First-principles data

Q: What does r2SCAN, of the electrons alone, at long wavelengths give for orthorhombic Na₄P₂O₇ (space group P2₁2₁2₁, orthorhombic)?
A: The refractive index is 1.491 and the birefringence magnitude is 0.023.
In experiments on it, the refractive index is 1.475 (single crystal, at 589 nm, least principal value).

Task: estimate the r2SCAN, of the electrons alone result for orthorhombic LiCdInO₃ (space group Imm2, orthorhombic).
Answer: refractive index 2.116 and birefringence magnitude 0.041

Q: What does r2SCAN, of the electrons alone, at long wavelengths give for monoclinic La(CN₂)Cl (space group P2₁/m, monoclinic)?
A: The refractive index is 2.101 and the birefringence magnitude is 0.411.

Q: What does r2SCAN, of the electrons alone, at long wavelengths give for tetragonal Na₅LuMo₄O₁₆ (space group I4₁/a, tetragonal)?
A: The refractive index is 1.780 and the birefringence magnitude is 0.015.

Task: estimate the r2SCAN, of the electrons alone, at long wavelengths result for cubic NaSbO₃ (space group Pm3̄m, cubic).
Answer: refractive index 1.921 and birefringence magnitude 0.000
When NaSbO3 (R-3) is measured, the refractive index is 1.75 (powder, commercial grade, about 95% pure) and the size of the birefringence is 0.21 (at 589 nm, optically negative, rotary compensator).

Q: What does r2SCAN, of the electrons alone, at long wavelengths give for YB7O12 (space group P-3)?
A: The refractive index is 1.602 and the birefringence magnitude is 0.113.

Q: What does r2SCAN, of the electrons alone, at long wavelengths give for triclinic CdReCO₆ (space group P1̄, triclinic)?
A: The refractive index is 1.668 and the birefringence magnitude is 0.116.

Task: estimate the r2SCAN, of the electrons alone, at long wavelengths result for orthorhombic Cs₂SrGeO₄ (space group Pmn2₁, orthorhombic).
Answer: refractive index 1.703 and birefringence magnitude 0.012

Q: What does r2SCAN, of the electrons alone, at long wavelengths give for rhombohedral RbScTe₂ (space group R3̄m, rhombohedral)?
A: The refractive index is 2.623 and the birefringence magnitude is 0.546.

Task: estimate the r2SCAN, of the electrons alone result for tetragonal Mg₂SnGeP₄ (space group I4̄, tetragonal).
Answer: refractive index 2.877 and birefringence magnitude 0.108

Task: estimate the r2SCAN, of the electrons alone, at long wavelengths result for monoclinic CsTaWO₆ (space group Cm, monoclinic).
Answer: refractive index 2.040 and birefringence magnitude 0.211

Task: estimate the r2SCAN, of the electrons alone, at long wavelengths result for triclinic CuSb₅S₈ (space group P1̄, triclinic).
Answer: refractive index 3.407 and birefringence magnitude 0.584

Task: estimate the r2SCAN, of the electrons alone result for KAuS2 (space group P4/mbm).
Answer: refractive index 2.446

Q: What does r2SCAN, of the electrons alone give for monoclinic TaO₂(OCN) (space group P2₁, monoclinic)?
A: The refractive index is 1.892 and the birefringence magnitude is 0.287.

Task: estimate the r2SCAN, of the electrons alone, at long wavelengths result for orthorhombic Zr₃TiO₈ (space group Fmm2, orthorhombic).
Answer: refractive index 2.293 and birefringence magnitude 0.149

Task: estimate the r2SCAN, of the electrons alone, at long wavelengths result for monoclinic AgBiS₂ (space group C2/m, monoclinic).
Answer: refractive index 3.580 and birefringence magnitude 0.439

Q: What does r2SCAN, of the electrons alone, at long wavelengths give for Cs3Sb2I9 (space group R3m)?
A: The refractive index is 2.159 and the birefringence magnitude is 0.031.

Task: estimate the r2SCAN, of the electrons alone, at long wavelengths result for monoclinic SrHf(PO₄)₂ (space group C2/m, monoclinic).
Answer: refractive index 1.683 and birefringence magnitude 0.023

Task: estimate the PBEsol, of the electrons alone result for tetragonal RbNaMg₂F₆ (space group I4mm, tetragonal).
Answer: refractive index 1.450 and birefringence magnitude 0.001

Task: estimate the r2SCAN, of the electrons alone, at long wavelengths result for elpasolite Cs₂NaBiF₆ (space group Fm3̄m, cubic).
Answer: refractive index 1.550 and birefringence magnitude 0.000

Task: estimate the r2SCAN, of the electrons alone, at long wavelengths result for triclinic Zr₇TiO₁₆ (space group P1, triclinic).
Answer: refractive index 2.277 and birefringence magnitude 0.089

Q: What does r2SCAN, of the electrons alone, at long wavelengths give for KBH4 (space group P63mc)?
A: The refractive index is 1.437 and the birefringence magnitude is 0.003.
In the lab, KBH4 (cubic, Fm-3m) shows a refractive index of 1.494 (at 589 nm, 298 K).

Task: estimate the r2SCAN, of the electrons alone, at long wavelengths result for hexagonal TlInSe₂ (space group P6₃/mmc, hexagonal).
Answer: refractive index 3.260 and birefringence magnitude 0.463
As measured, TlInSe2 (I4/mcm) has a refractive index of 3.26 (at 1150 nm, along c, Sellmeier fit to earlier ellipsometry data).

Q: What does r2SCAN, of the electrons alone, at long wavelengths give for high-temperature clinoenstatite (MgSiO₃) (space group C2/c, monoclinic)?
A: The refractive index is 1.636 and the birefringence magnitude is 0.009.
In the lab, MgSiO3 (enstatite) shows a refractive index of 1.66 (at 589 nm, single listed value). In the lab, MgSiO3 (enstatite, Pbca) shows a size of the birefringence of 0.009 (single crystal, at 589 nm, natural gem mineral).

Task: estimate the r2SCAN, of the electrons alone, at long wavelengths result for monoclinic NaSeO₂F (space group Cc, monoclinic).
Answer: refractive index 1.629 and birefringence magnitude 0.096